At the r2SCAN level, TiV$_2$Pt (P4$_2$/mmc) shows a resistivity times mean free path along worst axis of 20.6 ×10⁻¹⁶ Ω m².

In the lab, GaInO3 (P63/mmc) shows a volume of 11.42 Å³/atom (diffraction). According to PBEsol, GaInO3 (Cmcm) has a volume of 10 Å³/atom.

According to r2SCAN, Li$_2$Mn$_2$As$_2$H (I4/mmm) has an interband ε2 (3 eV) of 6.6 and an interband ε2 (5 eV) of 7.5.

At the r2SCAN level, CaMg$_6$Cu$_6$ (Immm) shows a field gradient Vzz (Ca) of 0.50 ×10²¹ V/m², a field gradient's asymmetry (Ca) of 0.99, a quadrupole coupling size (Ca) of 0.496 MHz and a highest NQR line (Ca) of 0.095 MHz.

According to r2SCAN, the Be–amorphous HfO$_2$ interface (remark: a learned potential made the glass; this method failed a lab check: effective work function on HfO₂) has an effective work function of 3.50 eV.

According to r2SCAN, Zr$_2$Ru$_5$GaB$_2$ (P4/mbm) has a mean interband ε2 from 800 to 2500 nm of 29.

At the r2SCAN level, Ca$_2$Ir$_3$In$_9$ (Cmcm) shows a mean Bader charge (Ca) of 1.35 e, a mean Bader charge (Ir) of -1.42 e and a mean Bader charge (In) of 0.17 e.

At the r2SCAN level, Ga$_2$AlAsS$_3$ (Cm) shows a formation energy of -0.8 eV/atom.

At the r²SCAN+rVV10 with HSE06 band edges level, Sb$_2$Te$_3$ monolayer/Tl(0001) (remark: this method failed a lab check: a barrier's change between two contacts, against spectra) shows an electron barrier of -0.329 eV and a hole barrier of 1.06 eV.

According to r²SCAN+rVV10, Na5Br4Cl (Immm) has an electron mass (along b) of 0.34 m_e, an electron mass (along c) of 0.34 m_e and an electron mass (along a) of 0.35 m_e.

According to r2SCAN, La$_4$AgZn$_2$Al (R$\bar{3}$m) has a shear modulus of 24.3 GPa, a Young's modulus of 62.9 GPa, a Poisson ratio of 0.29, a density of 6.27 g/cm³, a hydrostatic bulk modulus of 50.4 GPa and a universal anisotropy index of 1.0.

At the r²SCAN with HSE06 band edges level, a Rb vacancy in beta-RbSmMo$_2$O$_8$ (at the allowed chemical potentials that minimize its formation energy) (remark: further charges may be stable) shows a formation energy with Fermi level in mid gap of 0.69 eV.